At the r²SCAN+U level, rhombohedral MnHf(BO3)2 [R-3] shows a largest atomic moment of 4.34 μB, a magnetisation of 0.00 T and a lead of parallel spins over the best other order of -1 meV per magnetic atom.
At the HSE level, rhombohedral AlVO3 [R-3] shows a largest atomic moment of 1.50 μB, a magnetisation of 0.00 T and a lead of parallel spins over the best other order of -34 meV per magnetic atom.
In the lab, Mn2AlB2 (Cmmm) shows an ordered moment of 0.71 μB (for Mn, 1.6 K, neutron powder diffraction). According to rev-vdW-DF2, Mn2AlB2 MAB phase [Cmmm] has a largest atomic moment of 0.65 μB, a magnetisation of 0.00 T, a size of the spin polarisation at Fermi level of 0.00 % and a lead of parallel spins over the best other order of -18 meV per magnetic atom.
At the r²SCAN+U level, monoclinic CoCr(BO3)2 [P2/c] shows a largest atomic moment of 2.43 μB, a magnetisation of 0.00 T and a lead of parallel spins over the best other order of -4 meV per magnetic atom.
As measured, LuMnO3 (Pnma) has an ordered moment of 3.37 μB (for Mn, 8 K, neutron powder diffraction). At the r²SCAN+U level, orthorhombic LuMnO3 shows a largest atomic moment of 3.34 μB, a magnetisation of 0.85 T and a lead of parallel spins over the best other order of 4 meV per magnetic atom.
At the r²SCAN level, orthorhombic Na2HgF6 [Pnnm] shows a largest atomic moment of 0.59 μB, a magnetisation of 0.18 T and a lead of parallel spins over the best other order of 2 meV per magnetic atom.
According to r²SCAN+rVV10, defect chalcopyrite CoGa2S4 has a largest atomic moment of 2.33 μB, a magnetisation of 0.00 T and a lead of parallel spins over the best other order of -10 meV per magnetic atom.
At the r²SCAN level, tetragonal SmTiGe [I4/mmm] (remark: 4f moments left out) shows a largest atomic moment of 1.03 μB, a magnetisation of 0.34 T and a size of the spin polarisation at Fermi level of 31 %.
According to r²SCAN, tetragonal Ti20CrAl11 [P4/mmm] has a largest atomic moment of 3.26 μB, a magnetisation of 0.00 T, a size of the spin polarisation at Fermi level of 0.00 % and a lead of parallel spins over the best other order of -83.7 meV per magnetic atom.
At the r²SCAN level, orthorhombic Nb2MnCo2NiSb3 [Imm2] (remark: the magnetic order is undecided) shows a largest atomic moment of 4.09 μB, a magnetisation of 0.00 T, a size of the spin polarisation at Fermi level of 0.00 % and a lead of parallel spins over the best other order of -2 meV per magnetic atom.
According to r²SCAN+U, NiV2O6 [C2/c] (remark: the magnetic order is undecided) has a largest atomic moment of 1.70 μB, a magnetisation of 0.20 T and a lead of parallel spins over the best other order of 0.0 meV per magnetic atom.
At the r²SCAN level, monoclinic SrNiC [C2/m] (remark: the magnetic order is undecided) shows a largest atomic moment of 0.45 μB, a magnetisation of 0.02 T, a size of the spin polarisation at Fermi level of 17 % and a lead of parallel spins over the best other order of 0.0 meV per magnetic atom.
At the r²SCAN+U level, KFe2Ti4O11(OH) [C2/m] shows a largest atomic moment of 3.97 μB, a magnetisation of 0.00 T and a lead of parallel spins over the best other order of -6 meV per magnetic atom.
At the r²SCAN+U+rVV10 level, Co3Si4O10(OH)2 [P-1] (remark: the magnetic order is undecided) shows a largest atomic moment of 2.62 μB, a magnetisation of 0.47 T and a lead of parallel spins over the best other order of 0.0 meV per magnetic atom.
At the r²SCAN+rVV10 level, hexagonal Sc2Te [P6_3/mmc] shows a largest atomic moment of 0.36 μB, a magnetisation of 0.00 T, a size of the spin polarisation at Fermi level of 0.00 % and a lead of parallel spins over the best other order of -10 meV per magnetic atom.
At the r²SCAN level, monoclinic Tb2FeSi2 [C2/m] (remark: 4f moments left out) shows a largest atomic moment of 2.43 μB, a magnetisation of 0.00 T, a size of the spin polarisation at Fermi level of 0.00 % and a lead of parallel spins over the best other order of -75 meV per magnetic atom.